Formula  Symmetry  measured  Theory  Result
NiAs-type ScTe  P6_3/mmc, No. 194  -  PBEsol  basal-plane ρe-ph at room temperature 57.16 uOhm cm; c-axis ρe-ph at room temperature 36.68 uOhm cm; λep 0.381; electronic MFP λe (T = 300 K) 3.996 nm
Cu2ZnGeSe4  I-4, No. 82  band gap 1.38 eV (powder, diffuse reflectance); Cu2ZnGeSe4 (tetragonal): density 5.5 g/cm³ (experimental)  HSEsol  computed Eg^dir 1.17 eV; D_calc 5.66 g cm⁻³; energy relative to competing phases -13 meV per atom